DFT results

According to r2SCAN + SOC, holes in vacancy-ordered double perovskite rubidium hexabromotellurate(IV) has a thermopower at room temperature for a doping level of 1e+18 cm⁻³ of 696 uV/K, a thermopower at room temperature for a doping level of 1e+19 cm⁻³ of 498 uV/K, a thermopower at room temperature for a doping level of 1e+20 cm⁻³ of 298 uV/K and a thermopower at room temperature for a doping level of 1e+21 cm⁻³ of 95 uV/K.

At the r2SCAN + SOC level, Al1 Cl3 H9 N3 [P-1] shows a spin-orbit-induced spin splitting in the valence band of 0.00 meV, a valence-band linear Rashba/Dresselhaus spin-splitting coefficient of 0.00 eV Å, a spin-splitting energy ΔE (CB) of 0.00 meV and a conduction-band spin-splitting coefficient α of 0.00 eV Å.

At the AM05 level, Ga1 Ti2 Zn1 [P4/mmm] (+3.6% biaxial strain in the (001) plane, other dimensions held) (remark: doubtful) shows an average electron speed at the Fermi level of 2.364 10⁵ m/s.

According to HSE06, substitutional Au on the Mg site (Au<sub>Mg</sub>) in NiAs-type magnesium telluride (1 in 24) has a calculated largest energy gap near the Fermi level of 1.130 eV and a calculated E<sub>LUMO</sub> − E<sub>HOMO</sub> of 0.000 eV. Measurements on undoped MgTe (F-43m) find a band gap of 3.6 eV.

At the r2SCAN+U level, CuFeO2 [I-42d] shows a V/N of 11.9 A^3/atom. Experimentally, CuFeO2 (R-3m) has a volume of 11.41 Å³/atom (diffraction).

At the r2SCAN+rVV10 level, Cu1 Ga1 S3 Zn1 [I-42d] shows an E<sub>form</sub> of -0.80 eV atom⁻¹.

At the HSE06 level, substitutional Al on the Si site neighboring a vacant N site (Al<sub>Si</sub>–Va<sub>N</sub>) in beta-trisilicon tetranitride [P6<sub>3</sub>/m] shows a defect magnetic moment μ in the q = +2 state of 0 μB, a defect magnetic moment μ in the q = 0 state of 0 μB, a defect magnetic moment μ in the q = -1 state of 1 μB and a defect magnetic moment μ in the q = -2 state of 0 μB.

At the r2SCAN+U level, B2 O4 V1 [C2/c] (at 600 K) shows a κ<sub>ph</sub> of 19 W/m-K, a κ<sub>lat</sub> without phonon-isotope scattering of 19 W/m-K, a lattice thermal conductivity of a polycrystal with 100 nm grains of 13 W/m-K, a lattice contribution to the thermal diffusivity of 4.4 mm²/s, a C<sub>V</sub> per unit volume of 4.22 MJ/(m³ K) and an anharmonic phonon line width in % of frequency (heat-capacity-weighted average) of 1.3.